Calculated properties

| Formula | Space group | System | Theory | Remark | Result | experiment |
|---|---|---|---|---|---|---|
| Ga3AsS3 | Cm | - | r²SCAN | - | density 4.00 g cm⁻³; energy relative to competing phases 22 meV/atom; cohesive energy 3.58 eV per atom | - |
| SrInPO4 | Pnma | - | r²SCAN+rVV10 | - | magnetization M 0.0 μ_B/atom | - |
| Sn2SiO4 | Fd-3m | - | PBEsol | doubtful | DOS within ~0.4 eV of E_F 0.169 states/eV per atom | - |
| TlAg2AlSe4 | I-4 | - | HSE06 | - | computed bandgap energy 1.0 eV | - |
| LaNdPt2CdSnGe2 | Immm | - | PBEsol | 4f moments left out | magnetization M 0.0 μ_B/atom | - |
| Rb2C2O5 | P-1 | - | r²SCAN | - | volume per atom 17 Å3/atom | - |
| Li2NiP2 | P4/mbm | - | r²SCAN | - | density 3.33 g cm⁻³; energy relative to competing phases -11 meV/atom; cohesive energy 3.60 eV per atom; N(E_F) 0.29 per eV per atom | - |
| Ba2BiH | P4/nmm | - | r²SCAN with spin-orbit coupling | - | E_g (r2SCAN+SOC) 0.39 eV | - |
| WMoS4 | C2/m | ultrathin sheet, 4 layers thick | PBE+D3(BJ) | - | cleaving energy 0.6 J m⁻² | - |
| MnFePtNi5 | P4/mmm | -0.5% biaxial strain in the (100) plane | MACE-MPA-0 (machine-learned potential) | - | volume per atom 12 Å3/atom | - |
| CuNbS2 | P-3m1 | - | r²SCAN | - | density 5.40 g cm⁻³; cohesive energy 4.87 eV per atom; N(E_F) 0.38 per eV per atom | - |
| NASICON-type LiTi2(PO4)3 | - | - | DD-r²SCANH | - | E_g^dir − E_g (DD-r2SCANH) 0.00 eV | - |
| CaZnSi | P6_3/mmc | - | r²SCAN | - | density 3.51 g cm⁻³; energy relative to competing phases -55 meV/atom; cohesive energy 3.27 eV per atom; N(E_F) 0.14 per eV per atom | - |
| GdCrRu4Si3 | P4/nmm | - | r²SCAN | - | maximum local magnetic moment 7.07 Bohr magnetons; magnetic polarization J 0.00 T; magnitude of the spin polarisation P at the Fermi energy 0.0 %; energy gain of the FM state over the most stable alternative spin configuration -26 meV per magnetic atom | - |
| CsAu2Al2 | I4/mmm | - | PBE | - | magnetization M 0.0 μ_B/atom | - |
| In3P2SBr | Pmn21 | - | r²SCAN+rVV10 | - | effective hole mass m_h* along the direction of largest mass 6.89 mₑ; energy separation between the highest and second-highest valence bands at the VBM k-point 0.16 eV; minimum interband spacing to the next-higher band over near-edge electron states 0.45 eV; smallest energy separation to the next band among states near the valence band maximum 0.09 eV; electron effective mass averaged in the layer plane 0.16 mₑ | - |
| NbReO6 | I4 | - | r²SCAN+rVV10, an upper bound | - | stabilisation energy of the polar phase relative to the non-polar reference 25.6 meV/atom; ferroelectric switching barrier 25.6 meV/atom | - |
| B2NAs | P-4m2 | +2% equibiaxial strain in (100) | r²SCAN | - | unit-cell parameter c 4.365 Å; density 4.634 g cm⁻³; mean nearest-neighbour distance 1.797 Å; shortest center-to-vertex distance in the N coordination polyhedron 1.722 Å; first-shell N bond distance (max.) 1.759 Å; lattice strain perpendicular to the (100) planes -0.534 % | - |
| Li2OsIr3 | P6_3/mmc | - | r²SCAN | - | computed bandgap energy 0.0 eV | - |
| AgCdVO4 | I-4 | - | TASK | - | computed TASK band gap indirectness (E_dir − E_g) 0.25 eV | - |
| wurtzite ZnS | - | -1% equibiaxial strain in (0001) | PBEsol | - | orientationally averaged effective hole mass (harmonic average) 0.426 mₑ; Voigt–Reuss–Hill shear modulus 33.94 GPa; modulus of elasticity (Hill average) 89.76 GPa; elastic constant C11 132.0 GPa; elastic constant C12 65.70 GPa | unstrained ZnS (P63mc): hole mass = 1.4 m_e (along c, top), shear modulus = 33.3 GPa (single crystal), Young's modulus = 87.3 GPa (single crystal), C11 = 131.2 GPa, C12 = 66.3 GPa |
| LiBaSb | P-6m2 | - | r²SCAN | - | density 4.57 g cm⁻³; energy relative to competing phases 54 meV/atom; cohesive energy 3.14 eV per atom | - |
| bcc Li | - | (001) in-plane biaxial strain of -4.5%, no out-of-plane cell relaxation | optB88-vdW | - | ρ_0λ within the basal plane 8.767 10⁻¹⁶ Ω m²; ρλ along the c-axis 8.825 10⁻¹⁶ Ω m²; strain energy per atom 8.542 meV/atom; avg. in-plane stress (+ = tension) -1.498 GPa | - |
| WB2 | Pmmn | - | PBEsol | - | smallest principal value of the phonon-limited resistivity tensor at 300 K 7.50 μΩ cm; ratio of the largest to the smallest principal resistivity 1.67; Ziman resistivity ρ_e-ph at T = 77 K 0.91 μΩ cm; phonon-limited (1/ρ)(dρ/dT) at T = 300 K 0.48 % per K; Drude relaxation time at 300 K 27.1 fs; ħω_p (PBEsol) 4.39 eV | - |